Within DFT (PBE), rocksalt TaC (at 15 GPa) is found to have a density of states within about 0.2 eV of the Fermi level of 0.306 states/eV per atom, a mean Fermi velocity of 9.758 10⁵ m/s, a Drude plasma energy (mean over directions) of 8.390 eV and a resistivity times mean free path, ρλ (mean over directions) of 6.875 10⁻¹⁶ Ω m². In the lab, TaC (Fm-3m) at ambient pressure shows a plasma energy of 7.9 eV (fit to optical phase data).